Calculated properties

Al3B2As5 (R3m, rhombohedral), keeping the Ga3B2As5 lattice
functional: r2SCAN
wavenumber of the lowest-lying optical phonon at the Brillouin zone centre (negative if imaginary): 55.94 cm^-1

AuGeAs (C2, monoclinic)
functional: r2SCAN + SOC
remark: The undoped crystal's own electrons and holes change the coefficient by 10 μV/K or more up to 10¹⁹ per cm³ at 600 K and up to 10²⁰ at 900 K, and the second set's often at heavier doping and lower temperature too. Those values hang on the gap, and on giving electrons and holes the same relaxation time. r2SCAN usually makes a gap too narrow. HSE06 gives these bands a gap of 0.46 eV
intrinsic thermopower at 300 K with a scattering rate proportional to the density of states: -278 uV/K
intrinsic thermopower at 600 K with a scattering rate proportional to the density of states: -75 uV/K
intrinsic thermopower at 900 K with a scattering rate proportional to the density of states: -9 uV/K

Nb4N5 (I4/m, tetragonal), +0.8% isotropic strain within the (001) plane
functional: PET-MAD-S 1.6 (machine-learned potential)
remark: without LO-TO splitting
highest Γ-point phonon frequency: 588 cm^-1

Sr2InO3F (P4/nmm, tetragonal)
functional: r2SCAN
wavenumber of the lowest-lying optical phonon at the Brillouin zone centre (negative if imaginary): -40.81 cm^-1

Co3CuAl4 (P4/mmm, tetragonal)
functional: r2SCAN
imaginary part of the interband dielectric function at 3 eV: 11
imaginary part of the interband dielectric function at 5 eV: 9.2

Y3PO3 (C2/m, monoclinic)
functional: r2SCAN + SOC
intrinsic conductivity normalised by the relaxation time τ at 900 K: 0.00085 ×10¹⁸ per Ω m s

BaFe2F7 (P2_1/c, monoclinic)
functional: r2SCAN+U
atomic volume: 13.6 Å³ per atom

Rb2LiScCl6 (Fm-3m)
functional: HSE06
calculated VBM–CBM gap: 5.35 eV

Cu2Ga2SeS3 (C2), (20-1) surface, ending in S over Ga, from the bulk band edges
functional: r2SCAN
E_vac − E_VBM: 5.35 eV

Nb4GaSb2 (I4/mcm, tetragonal)
functional: r2SCAN
density of states at the Fermi level: 0.33 per eV per atom

CsTlNiBr4 (P21/m)
functional: r2SCAN+U+rVV10 shifted to the HSE06 gap
RI (long-wavelength limit): 1.93
electronic contribution to the dielectric constant: 3.71
refractive index at a wavelength of 589 nm: 1.99
Δn (long-wavelength limit): 0.075
birefringence Δn at 589 nm: 0.086
Abbe number: 18

Hf4SnS3Se7 (P3m1, trigonal), +1.6% strain applied along the [1-100] axis
functional: r2SCAN+D3(BJ)
atomic volume: 24.6 Å³ per atom

Hf2Te3S (C2/m, monoclinic)
functional: r2SCAN+rVV10
C46: -14.6 GPa

Ta2V0.25Ni0.75O6 (P42/mnm), random alloy
functional: r2SCAN+U
average V–O nearest-neighbor distance: 2.11 Å
average Ni–O nearest-neighbor distance: 2.09 Å

BiAlTeCl4 (I-4, tetragonal)
functional: r2SCAN and r2SCAN+rVV10
remark: signs depend on the cell's orientation
electrooptic constant r13: 4.24 pm/V
electrooptic constant r51: 3.29 pm/V
electrooptic constant r41: -1.65 pm/V
electrooptic constant r63: 1.24 pm/V

Sc2HfIr2 (P-3m1)
functional: LDA
atomic volume: 18.8 Å³ per atom

Rb2BiHBr6 (Cm)
functional: HSE06
calculated VBM–CBM gap: 3.90 eV

cubic CdTe(110)/orthorhombic Ag2GeS3(100) interface
functional: r2SCAN+rVV10 with HSE06 band edges
valence band offset Ev(CdTe) − Ev(Ag2GeS3): 0.36 eV
conduction band offset Ec(CdTe) − Ec(Ag2GeS3): 0.03 eV

Tl2TeBr6 (P4/mnc, tetragonal)
functional: r2SCANh
calculated Eg (direct): 3.00 eV
measured: optical gap = 2.06 eV (optical)

Co2Pd3 (R-3m, rhombohedral)
functional: r2SCAN
imaginary part of the interband dielectric function at 3 eV: 12
imaginary part of the interband dielectric function at 5 eV: 4.8

BaCa2MgNi (P4/mmm)
functional: r2SCAN
absorption cross section per unit volume of a small sphere in water from 400 to 700 nm: 32 μm²/μm³
absorption cross section per unit volume of a small sphere in water from 700 to 1350 nm: 7.5 μm²/μm³

KBa5Hf5NbO18 (Pmmm, orthorhombic)
functional: r2SCAN
calculated VBM–CBM gap: 2.55 eV

BaV8O16 (P-1, triclinic)
functional: r2SCAN+U
rate of change of the band gap with pressure: -12.2 meV/GPa
calculated band gap volume deformation potential: 1.73 eV
logarithmic derivative of the magnetic moment with respect to volume: 0.34
inverse volume compressibility: 142 GPa

Sr2MnInSe5 (Cmc2_1, orthorhombic)
functional: HSE06
calculated band gap in one spin channel: 2.44 eV

Ag3UBr2F6 (C2/m, monoclinic)
functional: HSE06
maximum absolute local magnetic moment on U (atomic-sphere integration): 0.86 μ_B

Tl2MgCl2I2 (I4/mmm, tetragonal), at 1.5 GPa
functional: HSE06+BSE
lowest direct exciton binding energy: 0.378 eV
spectral position of the lowest-energy bright exciton: 3.450 eV
index of refraction n at a wavelength of 589 nm accounting for electron-hole attraction: 2.555

C6H26As2Mn3N8S6 (P-1)
functional: r2SCAN+rVV10 shifted to the HSE06 gap
RI (long-wavelength limit): 1.96
electronic contribution to the dielectric constant: 3.84
refractive index at a wavelength of 589 nm: 2.02
Δn (long-wavelength limit): 0.128
birefringence Δn at 589 nm: 0.150
Abbe number: 20

Cs2BaOs3O12 (R-3m, rhombohedral)
functional: r2SCAN
plasma energy: 1.14 eV
r.m.s. Fermi speed: 2.56 ×10⁵ m/s
figure of merit ρ0λ: 99.9 ×10⁻¹⁶ Ω m²
smallest intraband plasma frequency: 0.15 eV
ωp,max: 1.40 eV
figure of merit ρλ along the optimal transport axis: 67.2 ×10⁻¹⁶ Ω m²

RbNiScCl6 (P312, trigonal)
functional: r2SCAN+U+rVV10
effective density of states in the valence band at 300 K: 4.5e+20 cm⁻³
energy separation to the next valence band of the same spin: 0.00 eV
energy distance to the opposite-spin VBM: 0.27 eV

Fm-3m LaP(100) on Fm-3m HfO2(111)
functional: r2SCAN+rVV10 with HSE06 band edges
valence band offset Ev(LaP) − Ev(HfO2): 3.44 eV
conduction band offset Ec(LaP) − Ec(HfO2): -1.91 eV

CaY2Au3In3 (Amm2, orthorhombic)
functional: r2SCAN
real part ε1 of the complex permittivity for 633 nm light: -2.1
imaginary part of the dielectric function at 633 nm: 23

Hf6Al2N (Fm-3m, cubic)
functional: r2SCAN
modulus of rigidity: 49.3 GPa
Young's modulus E: 132 GPa
Poisson coefficient: 0.34
density ρ: 11.3 g/cm³
inverse volume compressibility: 138 GPa
A^U: 2.2